Computed values

formula  space group  system  theory  remark  result  lab value
Li5Mg3N4  P-43m  -  HSE06  -  calculated band gap 0.00 eV  -
BiThI7  C2/m  Pb on Bi's site  r2SCAN+rVV10  -  room-temperature width of the emission band 0.51 eV; defect's Huang-Rhys factor 82.9  -
Bi2SnSe4  -  two-dimensional (2D) nanosheet  rev-vdW-DF2  doubtful  work function 5.81 eV  -
BaKSb  F-43m  -  r2SCAN  -  density 3.53 g/cm³; cohesive energy 2.79 eV/atom  -
Ga3Ir  P6_3/mmc  -  r2SCAN  -  volume 15.9 Å³ per atom  -
Ga8Zr2N9  P3m1  -  r2SCAN  -  volume 12.2 Å³ per atom  -
ZrSSe  P3m1  lattice fixed to that of SnSSe  rev-vdW-DF2  -  calculated band gap 0.68 eV  ZrSSe (P-3m1): band gap 1.46 eV (single crystal, n-type, approximate)
InGaB2P2Sb2  P3m1  1 + 1 superlattice  LDA  -  volume 19.8 Å³ per atom  -
RbN3  P4/mmm  -1.5% isotropic strain within the (100) plane  PBEsol  without LO-TO splitting  top optical phonon 2161 cm⁻¹  unstrained RbN3 (I4/mcm): highest zone-centre phonon 2008 cm⁻¹ (infrared)
TlBiTe2  C2/m  -  PBEsol  -  elastic Debye temperature 163.2 K  -
Hf3O4F4  Cmmm  -  r2SCAN  -  energy of formation -3.90 eV per atom  -
pyrite-type Bi2Pt  -  -  PBEsol  -  bulk modulus 95 GPa  -
wurtzite AlN  P63mc  +2% biaxial strain in the (0001) plane, other dimensions held  PBE  -  mean electron mass 0.28 electron masses  -
CrVO4  I41md  transition: Curie  r2SCAN+U  -  energy of disordered spins above the order 14 meV per spin; share of their size that disordered spins keep 92 %; change of pressure as the spins disorder -0.1 GPa  -
ZnLi4F6  C2  compare: mixture  PBEsol against the same mixture  -  energy in PBEsol above the mixture of its competing phases 18 meV per atom  -
TaAgK2S4  Fddd  -  PBE  -  net moment 0.00 μB per atom  -
BN  F-43m  +1% biaxial strain in the (111) plane  LDA  -  mean electron mass 0.38 electron masses  -
AgSrO2  P4/mmm  -  r2SCAN  -  energy of formation -1.66 eV per atom  -
WNaSbO6  P1  -  r2SCAN  -  volume 12.1 Å³ per atom  -
Mn3As2  Pmc2_1  transition: Néel  r2SCAN linear response, Monte Carlo  -  Néel temperature by linear response 784 K  -
MgB2O4  Pc  -  r2SCAN  -  energy of formation -2.70 eV per atom  -
AuLaO3  C2/m  -  HSE06  -  calculated least direct gap 3.55 eV  -
GaMo5Ge2  I4/mcm  -  r2SCAN  -  density 9.60 g/cm³; energy above competing phases 30 meV/atom; cohesive energy 4.99 eV/atom; states at Fermi level 0.59 per eV per atom  -
Pd2Ba3  R3m  -  PBEsol with the coupling to phonons  -  Sommerfeld coefficient γ 4.65 mJ/(mol K²)  -
YVO4  I41/amd  -  PBEsol  -  shear modulus (Hill average) 50.70 GPa; Young's modulus (Hill average) 135.5 GPa; elastic constant C11 248.1 GPa; elastic constant C12 50.62 GPa; elastic constant C13 87.24 GPa  Young's modulus 133 GPa, C11 244.5 GPa (zircon, 300 K, ultrasonic), C12 48.9 GPa, C13 81.2 GPa
LiNb2O5  Cmcm  -  r2SCAN  -  volume 12.5 Å³ per atom  -
SnGaIrEu  Amm2  -  r2SCAN  -  largest atomic moment 6.77 μB; magnetisation 0.93 T; size of the spin polarisation at Fermi level 37 %; lead of parallel spins over the best other order 9 meV per magnetic atom  -
wurtzite ZnSe  -  -  r2SCAN, for one domain at 0 K  -  size of the longitudinal piezoelectric coefficient d along c 0.4 pC/N  -
Al3CuCo2  P-3m1  -  r2SCAN  -  net moment 0.00 μB per atom  -
Na3ICl2  C2/c  -  PBE  -  bulk modulus 16 GPa  -
Ir2MgBaSi  P4/nmm  -  PBE  -  density 9.52 g/cm³; cohesive energy 5.08 eV/atom; states at Fermi level 0.22 per eV per atom  -
AuSr2As  Fm-3m  -  HSE06  -  volume 27.9 Å³ per atom  -